Simulation summary

MgZn2WO6 (R3, #146)
functional: r²SCAN
remark: signs depend on the cell's orientation
second-harmonic generation coefficient d11: 2.00 pm/V
second-harmonic generation coefficient d22: 1.80 pm/V
second-harmonic generation coefficient d31: 1.54 pm/V
second-harmonic generation coefficient d33: -0.20 pm/V

PtSO4 (C2/c)
functional: HSE06
calculated lowest direct bandgap: 3.76 eV
calculated band gap with SOC: 3.67 eV
density ρ: 5.34 g/cc
energy relative to competing phases: 18 meV atom⁻¹

Cl (P21/c)
functional: optB88-vdW
remark: without LO-TO splitting
highest phonon wavenumber at q = 0 (without LO–TO splitting): 416 cm-1
measured: Cl (Cmce): highest zone-centre phonon 539 cm⁻¹ (Raman spectroscopy)

monoclinic Ga2Se3 (010) on cubic Ho2O3 (110)
functional: r2SCAN+rVV10
work of separation W_sep: 1.46 J/m²
shortest nearest-neighbor distance across the interface: 1.86 Å
interface dipole potential: 2.46 eV